Compound & Symmetry & measured & Method & Remark & Result \\
\hline
hexagonal Y$_3$Pt$_2$Hg$_3$ & P-62m, no. 189 & - & DFT-LDA & doubtful: it includes the strain energy of another functional's geometry & E$_f$ -0.9 eV/atom \\
Al2Se3 & Pnma & Al2Se3 (Cc): volume = 24.63 Å³/atom (diffraction) & r2SCAN+rVV10 & - & volume 23 Å^3/atom \\